DFT results

Within HSE06+BSE, C2H8BrN [C2/m] is found to have a ground-state direct-exciton binding energy of 1.404 eV, an energy of the lowest optically active exciton of 4.895 eV and a refractive index n at 589 nm with electron-hole interaction of 1.793.

Within r2SCAN+U+rVV10, Mn2OBr2 [I4/mmm] is found to have a density of 4.49 g cm⁻³.

Within DFT (r2SCAN), orthorhombic CaMgPd2In4 [Amm2] is found to have an ε2 at 3 eV excluding the intraband (Drude) term of 13 and an ε2 at 5 eV excluding the intraband (Drude) term of 4.3.

A configurationally random alloy of In1.792Y0.208O3 [Ia-3] was studied in hybrid DFT (HSE06), where its theoretical band-gap energy (incl. SOC) equals 2.88 eV and its theoretical bowing parameter b of the energy gap equals 0.49 eV.

trigonal ordered Ga0.25Al0.75As0.25Sb0.75 [P3m1] was studied in optB88-vdW, where its wavenumber of the lowest-lying optical phonon at the Brillouin zone centre (negative if imaginary) equals 27.66 cm-1.

Within hybrid DFT (HSE06), orthorhombic Fr5AuH4 [Immm] is found to have a theoretical band-gap energy of 2.24 eV.

cubic Co4Ti3Fe [Im-3m] (on the lattice of Co4Mn3Fe) was studied in SevenNet-l3i5 (machine-learned potential) (remark: without LO-TO splitting), where its highest phonon wavenumber at q = 0 (without LO–TO splitting) equals 307 cm-1.

rock-salt RbH [Fm-3m] was studied in DFT (r2SCAN), where its V/N equals 27.1 Å³ per atom. When RbH (Fm-3m) is measured, the volume is 27.50 Å³/atom (diffraction).